DFT results

We ran r²SCAN+rVV10 on the CuZn(110)/C(111) (diamond type) interface and found that its interfacial spacing d is 2.02 Å.
When SiO2 (Cc, #9) is calculated with r2SCAN meta-GGA, the lowest optical phonon frequency at Γ (imaginary shown as negative) is 42.13 cm-1, the ε_∞ (isotropic average) is 2.139 and the mean long-wavelength refractive index is 1.463. When it is measured, the refractive index is 1.47 (tridymite, at 589 nm, average over directions). When SiO2 (amorphous) is measured, the electronic permittivity is 2.13.
When Ti3Pd5 (P4/mmm, #123) is calculated with r2SCAN meta-GGA, the frequency-pressure slope of the highest phonon mode is 2.6 cm-1/GPa, the Gruneisen parameter of the highest phonon mode is 1.72, the smallest Gruneisen parameter of phonon modes at 50 cm-1 and above is 1.72 and the bulk modulus is 176 GPa.
We ran PET-MAD-S 1.6+D3(BJ) (machine-learned potential) on CuAu-ordered CuAlSe2 (P-4m2) (-0.8% uniaxial strain along [110]) (remark: without LO-TO splitting) and found that its highest phonon wavenumber at q = 0 (without LO–TO splitting) is 389 cm-1.
When BaAgPuSe3 (Cmcm, #63) is calculated with r²SCAN+rVV10 shifted to the HSE06 gap, the n_∞ is 2.57, the high-frequency relative permittivity is 6.59, the 589 nm refractive index is 2.95, the birefringence in the long-wavelength limit is 0.118, the refractive-index anisotropy at 589 nm is 0.408 and the direct-transition absorption onset at α = 1 × 10⁴ cm⁻¹ is 1.89 eV.
When Li2YScSe2S2 (P2/m, #10) is calculated with HSE06 hybrid DFT (remark: doubtful: it includes the strain energy of another functional's geometry), the excess enthalpy over a mechanical mixture of P2/m Li2YScSe4 and P2/m Li2YScS4 is 3.745 meV atom⁻¹.
We ran r2SCAN meta-GGA on NdAlO3 perovskite (R-3c, #167) (T = 300 K) and found that its κ_ph ∥ a is 6.7 W/m-K, its lattice contribution to the b-axis thermal conductivity is 6.7 W/m-K and its lattice thermal conductivity along the c axis is 9.9 W/m-K. Experiment gives it a thermal conductivity of 7.5 W/(m K) (295 K).
When Be on Mg's site in MgBeSi2P4 (I-4) (in the growth that favours it most) is calculated with r²SCAN with HSE06 band edges, the ΔH_f (E_F = E_VBM + E_g/2) is -0.09 eV.